formula & space group & case & functional & remark & result & experiment \\
\hline
ordered GaP$_{0.8}$Sb$_{0.2}$ & I-4m2, no. 119 & - & PBEsol+D3(BJ) & - & directionally averaged hole effective mass (harmonic mean) 0.182 m₀ & - \\
alpha-germanium(II) sulfide & - & applied [100]–[010] shear of +3.6% & rev-vdW-DF2 & - & directionally averaged hole effective mass (harmonic mean) 0.447 m₀; E$_{strain}$ 1.610 meV per atom; shear stress 0.696 GPa & unstrained GeS (orthorhombic layered, Pnma): hole mass 2.44 m_e (along c, 77 K, ARPES) \\
In1 S2 Sb1 & C2/m, no. 12 & - & r2SCAN meta-GGA & doubtful & directionally averaged hole effective mass (harmonic mean) 0.312 m₀ & - \\
Al1 Ca1 Ga1 S4 & Cmcm, no. 63 & - & DFT-LDA & doubtful & directionally averaged hole effective mass (harmonic mean) 1.342 m₀ & - \\
RuO4 & C2/c & -2% biaxial strain in the (100) plane & HSE06+D3(BJ) & doubtful & directionally averaged hole effective mass (harmonic mean) 2.174 m₀ & - \\
Cd3Zn3Se5Te & P3m1 & - & MS-PBEl & - & directionally averaged hole effective mass (harmonic mean) 0.283 m₀ & - \\
Na2InSbI3Br3 & P1 & - & TASK & - & directionally averaged hole effective mass (harmonic mean) 0.441 m₀ & - \\
ordered Mg$_{0.4}$Zn$_{0.6}$O & I-4m2, no. 119 & - & MVS & - & directionally averaged hole effective mass (harmonic mean) 1.145 m₀ & - \\